Q: What does hybrid DFT (HSE06) give for K8Sb2Se (Immm)?
A: The calculated least direct gap is 1.10 eV.

Q: What does r2SCANh give for Cs2MnInCrAsF6 (No. 4)?
A: The calculated least direct gap is 2.17 eV, the density is 5.12 g/cm³ and the energy above competing phases is 123 meV/atom.

Task: estimate the HSEsol result for K3SmSb2 (No. 122) (remark: 4f levels left out).
Answer: calculated least direct gap 1.70 eV and calculated band gap with spin-orbit coupling 1.61 eV

Q: What does hybrid DFT (HSE06) give for AcRuO4Cl (No. 12)?
A: The calculated least direct gap is 2.35 eV.

Q: What does hybrid DFT (HSE06) give for Tl4V3F10 (No. 139)?
A: The calculated least direct gap is 2.05 eV and the calculated band gap with spin-orbit coupling is 1.83 eV.

Q: What does hybrid DFT (HSE06) give for Ba2Pb (No. 62)?
A: The calculated least direct gap is 0.36 eV, the calculated band gap with spin-orbit coupling is 0.26 eV and the calculated least direct gap with spin-orbit coupling is 0.26 eV.

Measurements on Cd2GeO4 (Pnma) find a band gap of 3.15 eV (powder, photoelectrolysis spectra). Measurements on Cd2GeO4 (olivine, Pnma) find a density of 6.4 g/cm³ (direct density measurement).
Q: What does hybrid DFT (HSE06) give for Cd2GeO4 (No. 95)?
A: The calculated least direct gap is 2.30 eV, the calculated band gap with spin-orbit coupling is 2.29 eV, the density is 6.86 g/cm³ and the energy above competing phases is 50 meV/atom.

Task: estimate the hybrid DFT (HSE06) result for MgZnS2 (I-42d).
Answer: calculated least direct gap 3.94 eV

Q: What does r2SCAN+U give for CsNa2FeO3 (No. 63)?
A: The calculated least direct gap is 3.21 eV.

Task: estimate the r2SCAN+U result for AgCu2SiF8 (No. 2).
Answer: calculated least direct gap 0.13 eV

Task: estimate the hybrid DFT (HSE06) result for Lu2(SO4)3 (No. 167).
Answer: calculated least direct gap 7.79 eV and calculated band gap with spin-orbit coupling 7.79 eV

Task: estimate the DFT (r2SCAN) result for CaV2O6 (C222).
Answer: calculated least direct gap 2.90 eV

Q: What does hybrid DFT (HSE06) give for GaTeBr (No. 156)?
A: The calculated least direct gap is 2.53 eV.

Task: estimate the r2SCAN+rVV10 result for K2UAsS5 (Cmc21).
Answer: calculated least direct gap 0.85 eV and calculated band gap with spin-orbit coupling 0.62 eV

Task: estimate the hybrid DFT (HSE06) result for Na2Yb(CO3)2F (No. 15).
Answer: calculated least direct gap 4.14 eV

Task: estimate the r2SCAN+U+rVV10 result for FrNiI3 (No. 194).
Answer: calculated least direct gap 1.84 eV and calculated band gap with spin-orbit coupling 1.71 eV

Task: estimate the hybrid DFT (HSE06) result for Ba4ScIr3O12 (R-3m).
Answer: calculated least direct gap 0.94 eV

Task: estimate the hybrid DFT (HSE06) result for Li3IrF7 (No. 8).
Answer: calculated least direct gap 2.12 eV

Q: What does hybrid DFT (HSE06) give for LiTaO2F2 (No. 14)?
A: The calculated least direct gap is 5.88 eV, the calculated band gap with spin-orbit coupling is 5.76 eV and the calculated least direct gap with spin-orbit coupling is 5.84 eV.

Task: estimate the r2SCAN+rVV10 result for Ag2AtF·H2O (No. 4).
Answer: calculated least direct gap 0.91 eV, calculated band gap with spin-orbit coupling 0.55 eV and calculated least direct gap with spin-orbit coupling 0.56 eV

Q: What does r2SCAN0 give for thenardite (Na2SO4) (Fddd)?
A: The calculated least direct gap is 8.40 eV.

Task: estimate the hybrid DFT (HSE06) result for ZnGaON (Pmn21).
Answer: calculated least direct gap 2.57 eV, calculated band gap with spin-orbit coupling 2.57 eV, density 5.89 g/cm³ and energy above competing phases -1 meV/atom

Q: What does r2SCAN+rVV10 give for SrCaMgSbAs (Cmc21)?
A: The calculated least direct gap is 1.77 eV and the calculated band gap with spin-orbit coupling is 1.27 eV.

Q: What does hybrid DFT (HSE06) give for Ba11Zr5Sb6O33 (No. 160)?
A: The calculated least direct gap is 2.98 eV and the calculated band gap with spin-orbit coupling is 2.88 eV.

Task: estimate the hybrid DFT (HSE06) result for HoSeF (No. 62) (remark: 4f levels left out).
Answer: calculated least direct gap 2.88 eV

Measurements on PbO (P4/nmm) find a smallest direct gap of 2.84 eV (300 K, optical absorption). Measurements on PbO (phase not stated) find a band gap of 1.9 eV (298 K).
Task: estimate the hybrid DFT (HSE06) result for PbO (No. 64).
Answer: calculated least direct gap 2.80 eV, calculated band gap with spin-orbit coupling 2.44 eV and calculated least direct gap with spin-orbit coupling 2.68 eV

Task: estimate the hybrid DFT (HSE06) result for RbCoZnH6 (No. 149).
Answer: calculated least direct gap 4.01 eV and calculated band gap with spin-orbit coupling 3.31 eV

Experimentally, NaAsSe2 (gamma, monoclinic Pc) has a band gap of 1.87 eV (powder, 300 K, diffuse reflectance).
Q: What does r2SCAN0 give for NaAsSe2 (Pbca)?
A: The calculated least direct gap is 2.56 eV.

Q: What does hybrid DFT (HSE06) give for LaGeSbO6 (No. 149)?
A: The calculated least direct gap is 5.72 eV and the calculated band gap with spin-orbit coupling is 5.52 eV.

Q: What does r2SCAN+rVV10 give for Li12Cu10Te11 (No. 5)?
A: The calculated least direct gap is 1.72 eV.

Task: estimate the hybrid DFT (HSE06) result for C28H28N2Ni2O14 (No. 2).
Answer: calculated least direct gap 3.61 eV

Q: What does hybrid DFT (HSE06) give for C32H24N2O2 (No. 2)?
A: The calculated least direct gap is 3.24 eV and the calculated band gap with spin-orbit coupling is 3.21 eV.